DFT results

1. TiCu2Al in P4/mmm, P4/mmm order with 67% unlike pairs: EAM (force field) average volume per atom 15 Å³ per atom [experimental value: TiCu2Al (Fm-3m): volume = 13.66 Å³/atom (diffraction)]